compound  space group  case  experiment  theory  remark  cell volume per atom [A^3/atom]
Sr2In  #189  -  -  DFT-r2SCAN  -  41
La2Ni2SnSiAs2  P4mm  +1% biaxial strain in the (001) plane  -  DFT-PBEsol  -  21
RbBe2PuCl8  R-3  -  -  r²SCAN+U  -  26
Tl2GeTe  #122  -  -  PET-OMat-S (machine-learned potential)  -  37
indium monoiodide  #63  -  volume = 37.20 Å³/atom (diffraction)  BLYP  it relaxed far from the starting structure  76
HoSc4Mg5  #123  -  -  DFT-r2SCAN  -  24
TiRuRhAl  #44  -  -  PET-OMat-S (machine-learned potential)  -  14
Pr2O2S  P-3m1  -  -  DFT-r2SCAN  -  19
V4CrMn  #123  +1.2% biaxial strain in the (100) plane  -  DFT-r2SCAN  -  13
ordered Si0.5Ge1.5N2O  #1  -  -  DFT-HSE06  -  13
Ca4ScGa3O10  #14  -  -  DFT-HSE06  -  13
Ta2NbGeSi5  C2  -  -  DFT-r2SCAN  -  15
Li2Zn(CO3)2  #148  -  -  DFT-r2SCAN  -  9
Mg2Pb3Se3S2  #44  -  -  DFT-PBEsol  -  24
NbVRu2  P4/mmm  -  -  DFT-HSE06  -  14
ordered K0.5Na0.5Mg0.25Zn0.75P  #42  +2% uniaxial strain along [100]  -  DFT (LDA)  -  20
AgCd2GaSe2S2  #8  -  -  r²SCAN+rVV10  -  25
TiTaW4  Cmmm  -  -  optB86b-vdW  -  16
HfTi5Al3  #193  -  -  DFT-r2SCAN  -  17
Fr2KPuBr6  #225  -  -  r²SCAN+U  -  43
Cu4AgGa  Cmmm  -  -  DFT-PBEsol  -  13
Y2ScCu3O6  #12  -  -  DFT-PBEsol  doubtful: it relaxed to a cell whose proportions differ from the given one's by over 8%  14
LaPtSiGe  #38  -  -  DFT-r2SCAN  -  20
I4Cl  P1  -  -  r²SCAN+rVV10  -  41
Ba3ScTi2O9  #164  -  -  DFT-r2SCAN  -  13
ordered Ga0.875Al0.125Sb  #216  -  -  DFT-r2SCAN  -  29
ZrTiNb3In  #99  -  -  r²SCAN+rVV10  -  19
ordered In0.8Ga0.2As  #82  -  -  vdW-DF-C09  -  28
ordered W0.5Mo0.5S1.5Te0.5  #156  -  -  r²SCAN+rVV10  -  20
HoScS3  #62  -  -  DFT-r2SCAN  -  21
C8H9IN2O3  #2  -  -  r²SCAN+D3(BJ)  -  11
SeOH2  #29  -  -  rev-vdW-DF2  -  12